r2SCAN gives MgRhZn (space group Imma) a resistivity × MFP, worst axis of 23.5 ×10⁻¹⁶ Ω m².
r2SCAN gives Pt5Pd2Ni5 (space group C2/m) a density of states at the Fermi level of 1.08 per eV per atom.
r2SCAN gives Al4Ni3Mn (space group Pmmm) a density of states at the Fermi level of 0.41 per eV per atom.
r2SCAN predicts that VWC (space group P3m1) has a real part of the dielectric constant at a wavelength of 633 nm of 0.98 and an optical dielectric constant (imaginary part, 633 nm) of 23.
r2SCAN gives MoB (space group I41/amd) a ZPE-induced relative change in equilibrium volume of 0.58 % of volume, an average atomic volume at 300 K of 10.38 Å^3/atom, a density at 300 K of 8.54 g/cm3, a bulk modulus K_0 in the static approximation of 324 GPa, an incompressibility at 0 K of 317 GPa and an incompressibility at 300 K of 314 GPa. In experiments on it, the volume is 10.23 Å³/atom (diffraction), the density is 8.8 g/cm³ (α) and the bulk modulus is 311 GPa (powder, angle-dispersive X-ray diffraction in a diamond anvil cell).
r²SCAN+rVV10 predicts that Pd7Se4(100)/AlGaN2(100) [wurtzite (11-20)] has a minimum atom–atom distance between film and substrate of 2.13 angstrom.
r²SCAN+rVV10 predicts that P63/mmc C(0001) on F-43m SiGe(110) (remark: this method failed a lab check: work of separation) has a work of separation W_sep of 0.25 J/m2.
r2SCAN gives IrK3O4 (space group I4/mmm) a Bader partial charge averaged over K sites of 0.85 e, a Bader partial charge averaged over Ir sites of 1.62 e and a Bader partial charge averaged over O sites of -1.04 e.
r2SCAN predicts that G-phase Ni16Nb6Si7 has a ħω_p (intraband, unscreened) of 1.78 eV, a lowest volume plasmon energy E_p of 20.40 eV, a solar absorptance of an opaque sample of 42 %, a luminous transmittance of a 10 nm thick film of 19 % and an average interband dielectric loss factor ε″ over the 800–2500 nm band of 45.
r²SCAN+rVV10 predicts that In3Se2S2 (space group C2/m) has a luminous transmittance of a 10 nm thick film of 80 %, a spectral width of the indefinite-permittivity range of 0.67 eV and an average interband dielectric loss factor ε″ over the 800–2500 nm band of 5.1.
MACE-MPA-0 (machine-learned potential) predicts that Sn2CoY (space group Cmcm) has a polycrystalline shear modulus in the Voigt-Reuss-Hill approximation of 40.07 GPa, a polycrystalline Young's modulus (Hill) of 104.7 GPa, a ν_VRH of 0.307, a polycrystalline P-wave velocity of 4.325 km s⁻¹, a transverse sound velocity v_t of the polycrystalline aggregate of 2.284 km s⁻¹ and a Debye temperature from elastic constants of 276.3 K.
r2SCAN predicts that Rh3NiAs2 (space group Ibam) has an interband imaginary permittivity ε″ at 0.5 eV of 33, an interband imaginary permittivity ε″ at 0.75 eV of 22, an interband imaginary permittivity ε″ at 1 eV of 19, an interband imaginary permittivity ε″ at 1.25 eV of 26, an interband imaginary permittivity ε″ at 1.5 eV of 28 and an interband imaginary permittivity ε″ at 2 eV of 20.
r²SCAN+U gives InNiLa2O6 (space group P2_1/c) a volume per atom of 13 Å^3/atom.
r²SCAN+U gives PuCdLi2Cl8 (space group P2/m) a Pu-site μ_spin magnitude (incl. SOC) of 3.67 μ_B and a total m_s (with SOC) of 3.85 μB per formula unit.
r2SCAN gives PdBiCa2O6 (space group P2_1/c) a single-crystal elastic constant C46 of 3.3 GPa.
HSE06 predicts that a Sr monovacancy in glassy strontium-titanium-oxygen (20 at.% Sr, 20 at.% Ti and 60 at.% O) (remark: this method failed its lab check; a learned potential made the glass) has a site-to-site spread (1σ) of the (0/-1) transition level above the valence band maximum of 0.26 eV, a site-to-site spread (1σ) of the (-1/-2) transition level above the valence band maximum of 0.15 eV and a site-to-site spread (1σ) of the (0/-2) transition level above the valence band maximum of 0.12 eV.
r²SCAN+rVV10 gives Tl2KS2 (space group R-3m) a heat of formation of -0.7 eV per atom.
HSE06 predicts that Re8USc3 (space group P3m1) (remark: doubtful: it includes the strain energy of another functional's geometry) has a heat of formation of -0.3 eV per atom.
r²SCAN with HSE06 band edges predicts that a ReSi contact on O-terminated diamond(110) (remark: this method failed its lab check) has a Φ_Bn of 3.28 eV and a Φ_Bp of 2.02 eV.
r²SCAN+rVV10 predicts that the Li(110)–Ta2C(0001) (anti-CdI2 structure) interface has a work of separation W_sep of 2.41 J/m2, an interfacial work of adhesion (bounded above by 2γ of the metal) of 1.10 J/m2, a wetting angle θ of 0 deg and an equilibrium interfacial distance d_0 of 2.47 angstrom.
r²SCAN with spin–orbit coupling predicts that Rh5TiSc2B2 (space group P4/mbm) (remark: The undoped crystal's own electrons and holes change the coefficient by 10 μV/K or more up to 10²¹ per cm³ at 300 K, up to 10²¹ at 600 K and up to 10²¹ at 900 K, and the second set's often at heavier doping and lower temperature too. Those values, of which some even have their sign reversed, hang on the overlap, and on giving electrons and holes the same relaxation time. r2SCAN can close a real gap) has an intrinsic conductivity per unit relaxation time (σ/τ) at T = 300 K of 230 ×10¹⁸ per Ω m s, an intrinsic conductivity per unit relaxation time (σ/τ) at T = 600 K of 230 ×10¹⁸ per Ω m s and an intrinsic conductivity per unit relaxation time (σ/τ) at T = 900 K of 230 ×10¹⁸ per Ω m s.
r²SCAN with spin–orbit coupling gives Ni3Mn2As (space group R-3m) an orbital moment μ_L of As for spins parallel to the c axis of 0.002 μ_B, a local orbital moment on Ni for spin quantisation along the a axis of 0.022 μ_B and a local orbital moment on As for spin quantisation along the a axis of 0.000 μ_B.
r2SCAN gives AlRhZr (space group P-62m) a reflectance at a wavelength of 450 nm of 51 %, a reflectance at a wavelength of 550 nm of 58 %, a reflectance at a wavelength of 633 nm of 55 % and a reflectance at a wavelength of 650 nm of 55 %.
r2SCAN gives an InCuRhZr(110) slab (space group F-43m) (6.8 Å film) a DOS within ~0.2 eV of E_F of 0.621 states/eV per atom.
r²SCAN+rVV10 predicts that C10H22N4S2 (space group P2_1/c) has a ΔE_hull of 170 meV/atom, an E_coh per atom of 4.15 eV per atom and a density ρ of 1.23 g/cm3.
r2SCAN predicts that RbIO3 (rubidium iodate) (space group R3m) has a highest linear electro-optical (Pockels) coefficient of 8.16 pm/V, a max. electro-optic FOM (n³r) of 48.4 pm/V and a highest n³r normalized by the relative permittivity in the field direction of 6.62 pm/V.
r2SCAN predicts that CuNi6B2 (space group Immm) has an interband imaginary permittivity ε″ at 0.5 eV of 126, an interband imaginary permittivity ε″ at 0.75 eV of 73, an interband imaginary permittivity ε″ at 1 eV of 51, an interband imaginary permittivity ε″ at 1.25 eV of 43, an interband imaginary permittivity ε″ at 1.5 eV of 32 and an interband imaginary permittivity ε″ at 2 eV of 21.
PET-OMat-S (machine-learned potential) predicts that ZnSc2Zr3 (space group P4/mmm) has a volume per atom of 22 Å^3/atom.
r²SCAN+rVV10 gives ZrLi2Rb2Se4 (space group C2/m) a Bader partial charge averaged over Rb sites of 0.79 e, a Bader partial charge averaged over Li sites of 0.87 e, a Bader partial charge averaged over Zr sites of 2.09 e and a Bader partial charge averaged over Se sites of -1.35 e.
PBEsol gives VBO4 (space group I-4) a shear elastic modulus of 20 GPa and a Young's modulus E of 44 GPa.
PBEsol predicts that NiTa2O6 (nickel tantalate) (space group Cmmm) (remark: not the ground state) has a heat of formation of -2.4 eV per atom.
r2SCAN gives In2AuEu (space group Cmcm) a shear elastic modulus of 31.3 GPa, a Young's modulus E of 80.2 GPa, a Poisson ratio of 0.28, a density ρ of 9.81 g/cm3, a B of 60.3 GPa and a universal elastic anisotropy (A_U) of 0.60.